Simulation summary

r²SCAN gives AuGa in #63 a wavelength of the dip in R(λ) of 660 nm and a reflectance R(λ_dip) of 55 %. r²SCAN predicts that CHf6N2 in #162 has a density of states at the Fermi level with spin-orbit coupling of 0.82 per eV per atom and an E_coh (SOC) of 7.09 eV/atom. r²SCAN with spin–orbit coupling gives electrons in Lu2O3 in Ia-3 a S (300 K, doping 1e+18 cm⁻³) of -389 μV/K, a S (300 K, doping 1e+19 cm⁻³) of -200 μV/K and a S (300 K, doping 1e+20 cm⁻³) of -62 μV/K. r²SCAN+rVV10 gives Ag2Br6Os in #148 an abs(m_spin) on Os (SOC) of 1.02 μ_B. GFN1-xTB (tight binding) gives Ga2InP3 in #119 (under 4 GPa) a volume per atom of 22.3 Å³/atom. r²SCAN predicts that lanthanum cobalt oxyphosphide (LaCoPO) in #129 has a magnetic polarization J of 0.10 T and a spin polarization of the density of states at the Fermi level of 35 %. Measurements on LaCoPO (P4/nmm) find a saturation moment per atom of 0.07375 μB (layered RMXO-type oxide, powder, dc magnetization). r²SCAN+rVV10 predicts that β′-NbRu(101) deposited on cubic SnF3(110) (remark: this method failed a lab check: work of separation) has a work per unit area to separate the interface into two free surfaces of 2.16 J m-2. WC predicts that chalcopyrite silver gallium sulfide (-1.5% strain applied along the [001] axis) has a lowest zone-centre optic mode frequency (negative when imaginary) of 21.11 cm-1. LDA gives ordered LiMg0.5Zn0.5As in #115 a harmonic average of the effective mass of holes over crystal directions of 0.192 mₑ. HSE06 with spin-orbit coupling where it matters, at 300 K predicts that In3GaN4 in I-42m has a m*_DOS,e (HSE06) of 0.09 mₑ. r²SCAN with spin–orbit coupling gives CoCuGaMn in #216 a spin magnetization of 1.24 T. r²SCAN+rVV10 and r²SCAN gives C4H5LiO2 in #15 an α_h of 3.07, a hole polaron binding energy of 181 meV, a hole-polaron mass m_pol of 4.8 mₑ and a mean energy of the longitudinal polar phonons of 57 meV.